R3m GeTe(11-20) on P63/m Si3N4(11-20) was studied in r²SCAN+rVV10 with HSE06 band edges, where its valence band offset (GeTe relative to Si3N4) equals 3.04 eV and its conduction band offset (GeTe relative to Si3N4) equals -2.04 eV.

Within r2SCAN meta-GGA, AgGa2 (space group I4/mcm) is found to have an average net Bader charge per Ag atom of -0.40 e and an average net Bader charge per Ga atom of 0.20 e.

Within SOGGA11, TiRhNi2 (space group P4/mmm) is found to have a DOS within ~0.4 eV of EF of 0.907 states/eV per atom, a near-EF spin polarization of -13.04 % and a maximum site-projected spin moment of 0.194 μ_B.

Within r²SCAN+U, Ba2CoSbO6 (space group I4/mmm) is found to have a modulus of elasticity in shear of 86.8 GPa, an elastic modulus (E) of 213 GPa, a Poisson's coefficient ν of 0.23, a theoretical density of 6.85 g/cm^3, a bulk modulus under hydrostatic loading of 126 GPa and an A^U of 0.37.

the BaCu2S2(001)/Si(100) interface, lattice match 2 was studied in r²SCAN+rVV10, where its minimum atom–atom distance between film and substrate equals 2.25 Å and its dipole-induced potential shift at the interface equals -0.542 eV.

Within r2SCAN meta-GGA, YMgRh2 (space group P4/mmm) is found to have a hyperbolic bandwidth of 0.00 eV and an average imaginary part of the interband relative permittivity (800–2500 nm) of 35.

KNaGdTaO5 (space group P4/nmm) was studied in r2SCAN meta-GGA, where its one-dimensional rms displacement of K atoms at 298 K equals 0.161 Å, its one-dimensional rms displacement of Na atoms at 298 K equals 0.092 Å, its one-dimensional rms displacement of Gd atoms at 298 K equals 0.077 Å, its one-dimensional rms displacement of Ta atoms at 298 K equals 0.069 Å and its one-dimensional rms displacement of O atoms at 298 K equals 0.102 Å.

La8Co2C (space group C2/m) was studied in r2SCAN meta-GGA, where its average net Bader charge per La atom equals 0.64 e, its average net Bader charge per Co atom equals -1.59 e and its average net Bader charge per C atom equals -1.98 e.

Within r2SCAN meta-GGA, Sc3Ru3As2P (space group P-62m) is found to have a B0 of 171 GPa.

Selenium substituting for oxygen (SeO) in BaLaO (space group P4/nmm) (1 of 8 replaced) was studied in HSE03 (remark: doubtful: a reported test of magnetic order or of stability may not show what is said of it), where its DOS within ~0.4 eV of EF equals 0.904 states/eV per atom.

Within r2SCAN meta-GGA, Ba2YbAmO6 (space group C2/m) is found to have an abs(m_spin) on Yb (SOC) of 0.84 μ_B and an abs(m_spin) on Am (SOC) of 3.77 μ_B.

CaVO3 (space group P-1) was studied in r²SCAN+U, where its saturation magnetisation μ_0M_s equals 0.20 T.

Y2ScSi6 (space group P6/mmm) was studied in DFT-LDA (remark: doubtful: it includes the strain energy of another functional's geometry), where its formation energy from the elements equals -0.54 eV per atom.

Within r²SCAN with HSE06 band edges, beryllium substituting for boron (BeB) in Pr2MoB2O9 (space group P-1) (2i site at (0.24, 0.75, 0.84), under the growth conditions most favorable for the defect) is found to have a formation energy with the Fermi level at midgap of 1.27 eV.

Ba2YFeO5 (space group P2_1/c) was studied in r²SCAN+U, where its energy above the hull (EAH) equals 0.0 meV atom⁻¹ and its theoretical density equals 5.51 g/cm^3.

Within r²SCAN+rVV10, RbCuNpSe3 (space group Cmcm) is found to have an energy above the hull (EAH) of 0.0 meV atom⁻¹, an energy of cohesion of 4.36 eV per atom, a theoretical density of 6.36 g/cm^3 and an energy of formation including the spin-orbit interaction of -1.359 eV per atom.

Within r2SCAN meta-GGA, Ca2Pd3Ga4 (space group Cmce) is found to have an unscreened plasma frequency of 4.14 eV, a vF,rms of 5.23 ×10⁵ m/s, a product of resistivity and mean free path of 16.3 ×10⁻¹⁶ Ω m², a lowest Drude plasma frequency of 3.80 eV, an ωp,max of 4.73 eV and a product of resistivity and electron mean free path along the most favourable axis of 13.7 ×10⁻¹⁶ Ω m².

Sc2NiPt9 (space group P4/mmm) was studied in r2SCAN meta-GGA, where its atomic volume equals 15.3 Å³ per atom.

Within r2SCAN meta-GGA, Sr2MgPd2 (space group Fdd2) is found to have an interband imaginary permittivity ε″ at 3 eV of 6.5 and an interband imaginary permittivity ε″ at 5 eV of 3.3.

MgZrZn3 (space group Cmcm) was studied in r2SCAN meta-GGA, where its Bader volume averaged over Mg sites equals 7.3 Å^3, its Bader volume averaged over Zr sites equals 15.8 Å^3 and its Bader volume averaged over Zn sites equals 21.2 Å^3.

Within r2SCAN meta-GGA, NbS (space group P-6m2) is found to have a reflectance trough wavelength of 660 nm and a minimum reflectance of the dip of 28 %.

Within r²SCAN+rVV10, Cs4RhO4 (space group I4/m) is found to have a separation of the two highest valence bands in the VBM spin channel of 0.40 eV.

Sc3IrZn2 (space group I4/mmm) (I4/mmm ordered phase, 67% dissimilar pairs) was studied in PET-OMat-S (machine-learned potential), where its B0 equals 96 GPa.

GeSi (space group C2/m) was studied in r2SCAN meta-GGA, where its C44 equals 42.1 GPa, its C55 equals 60.7 GPa, its C66 equals 59.7 GPa, its C15 equals 0.4 GPa, its C25 equals 0.1 GPa and its C35 equals -0.9 GPa.

Ba3Cu2Zn2Sb4 (space group P-3m1) was studied in r²SCAN+rVV10, where its reflectance trough wavelength equals 460 nm and its minimum reflectance of the dip equals 39 %.

Within r²SCAN+rVV10, MoSeS on Bi2Te3 is found to have an interlayer binding energy of 15.4 meV/Å², an interlayer distance of 3.48 Å and an interface dipole (ID) of 0.0972 eV.

Within PET-OMat-S (machine-learned potential), Ta3Sn (space group Pm-3n) (-1.2% biaxial strain in the (001) plane) is found to have an atomic volume of 18.6 Å³ per atom. Measurements on unstrained Ta3Sn (Pm-3n) find a volume of 18.36 Å³/atom (diffraction).

Within r²SCAN+rVV10, melt-quenched amorphous Si0.55Ge0.34Ca0.11O1.89 (remark: a learned potential made the glass) is found to have a density (d) of 2.948 g/cm^3, an elastic modulus (E) of 61.738 GPa, a mean cation coordination number of 4.269, a mean bond length of 1.790 Å and an E_form of -2.570 eV per atom.

Within r2SCAN meta-GGA, an isolated Te solute atom in CaAu3Ga (space group Pa-3) (remark: it replaces Au; with a chemical potential of -0.34 eV for the replaced atom) is found to have a dissolution energy from the elemental solute of 0.17 eV.

Within r²SCAN with HSE06 band edges, arsenic substituting for silicon (AsSi) in chalcopyrite ZnSiP2 is found to have a ZPL position for hole capture by a center of charge 0 of 1.45 eV, a lattice relaxation energy for hole capture by the 0 charge state of 0.18 eV, a mean phonon energy of the q → q + 1 hole-capture transition with q = 0 of 40 meV, a lower-bound estimate of the Huang–Rhys parameter S for hole trapping in charge state 0 of 4.6, a classical activation energy for non-radiative capture of a hole by the defect with charge 0 of 2.20 eV and a peak emission energy Eem for hole capture at charge 0 (if radiative) of 1.27 eV.

Within r²SCAN+U, BiNiF5 (space group C2/c) is found to have a formation energy from the elements of -2.42 eV per atom.

Within r2SCAN meta-GGA, HfNb2Co9 (space group R-3m) is found to have an unscreened plasma frequency of 2.69 eV, a vF,rms of 1.84 ×10⁵ m/s, a product of resistivity and mean free path of 14.5 ×10⁻¹⁶ Ω m², a lowest Drude plasma frequency of 2.50 eV, an ωp,max of 2.78 eV and a product of resistivity and electron mean free path along the most favourable axis of 13.7 ×10⁻¹⁶ Ω m².